With RPA@r2SCAN, we obtain for Ni₄Ta in #87 a formation energy of -0.20 eV atom⁻¹. Calculations on B₂IrPdSc in #119 with MACE-MPA-0 (machine-learned potential) yield a formation energy of -0.56 eV atom⁻¹. With r2SCAN meta-GGA, we obtain for ordered ScRh₂In₀.₅Al₀.₅ in #123 a formation energy of -1.04 eV atom⁻¹. With HSE06 hybrid DFT, we obtain for LaS₂Sc in #166 a formation energy of -2.17 eV atom⁻¹. When KSb (P21/c) is measured, the formation enthalpy is -82.42 kJ/mol (298.15 K, National Bureau of Standards selected value). With SCAN, we obtain for KSb in #14 a formation energy of -0.52 eV atom⁻¹. Calculations on Pb₂Rb₂STe₂ in #12 with r2SCAN meta-GGA yield a formation energy of -0.83 eV atom⁻¹. Calculations on Rb6HgO4 in P63mc with r2SCAN meta-GGA yield a formation energy of -1.05 eV atom⁻¹. With r2SCAN+rVV10, we obtain for ordered Sr₀.₅Ca₀.₅Te₂ in #125 a formation energy of -1.29 eV atom⁻¹. Calculations on Ce₃Cs₄Te₈Th in #166 with r2SCAN+rVV10 yield a formation energy of -1.61 eV atom⁻¹. When CoHf (Pm-3m) is measured, the formation enthalpy is -85.6 kJ/mol (298 K, direct synthesis calorimetry). With rev-vdW-DF2, we obtain for B2 CoHf a formation energy of -0.40 eV atom⁻¹. In the lab, Br6K2W (phase not stated) shows a formation enthalpy of -1085 kJ/mol (single crystal, 298 K). With r2SCAN+U+rVV10, we obtain for Br₆K₂W in #87 a formation energy of -1.26 eV atom⁻¹. Calculations on Mn₃Ni in #221 with DFT (PBEsol) (remark: doubtful) yield a formation energy of -0.01 eV atom⁻¹. With r2SCAN meta-GGA, we obtain for Ce₄Ge₅Si₂ in #10 a formation energy of -0.75 eV atom⁻¹. Calculations on AlS₃Si in #162 with PET-OMAD-S+D3(BJ) (machine-learned potential) yield a formation energy of -0.95 eV atom⁻¹. Calculations on C₆H₁₈F₄O₂P₂Si in #14 with r2SCAN+rVV10 yield a formation energy of -0.91 eV atom⁻¹. With DFT (PBEsol), we obtain for Rh₄Ta₃Ti in #139 a formation energy of -0.53 eV atom⁻¹. Calculations on AlGa₃In₂P₆ in #25 with DFT (PBEsol) yield a formation energy of -0.35 eV atom⁻¹. With r2SCAN+rVV10, we obtain for a randomly substituted solid solution of CdZnS (37.5% Cd) in #186 a formation energy of -0.89 eV atom⁻¹. Calculations on bismuth copper oxysulfide in #129 with HSE06 hybrid DFT yield a formation energy of -0.70 eV atom⁻¹. With r2SCAN+SOC, we obtain for HfTiAl2 in P4/mmm a formation energy of -0.42 eV atom⁻¹. Calculations on SrNiSi3 in I4mm with DFT-LDA (remark: doubtful: it includes the strain energy of another functional's geometry) yield a formation energy of -0.55 eV atom⁻¹. With SOGGA, we obtain for HfMoS4 in C2/c (remark: doubtful: it includes the strain energy of another functional's geometry) a formation energy of -1.05 eV atom⁻¹. With r2SCAN+rVV10, we obtain for Rb2CdZn2Se4 in C2/m a formation energy of -1.04 eV atom⁻¹. With r2SCAN+rVV10, we obtain for IrPdPt in #129 a formation energy of -0.01 eV atom⁻¹. With HSE06 hybrid DFT, we obtain for K₂NiO₂Sr₂Te₂ in #139 (remark: not the ground state) a formation energy of -1.47 eV atom⁻¹. Calculations on Au₃Mg₄Pt in #123 with r2SCAN meta-GGA yield a formation energy of -0.68 eV atom⁻¹. Calculations on ordered Cs₀.₅Na₁.₅S in #115 with HSE06 hybrid DFT yield a formation energy of -0.99 eV atom⁻¹. Calculations on potassium lithium sulphate in #159 with r2SCAN+rVV10 yield a formation energy of -2.09 eV atom⁻¹. Calculations on Li2AgPaSe4 in P2/m with r2SCAN meta-GGA yield a formation energy of -1.23 eV atom⁻¹. Calculations on CuPd₄V in #47 with r2SCAN meta-GGA yield a formation energy of -0.19 eV atom⁻¹. Calculations on Hf₂Nb₂Si₄TaTi in #10 with DFT (PBEsol) yield a formation energy of -0.82 eV atom⁻¹. Calculations on AsS₆Sb₃ in #26 with r2SCAN+rVV10 yield a formation energy of -0.26 eV atom⁻¹.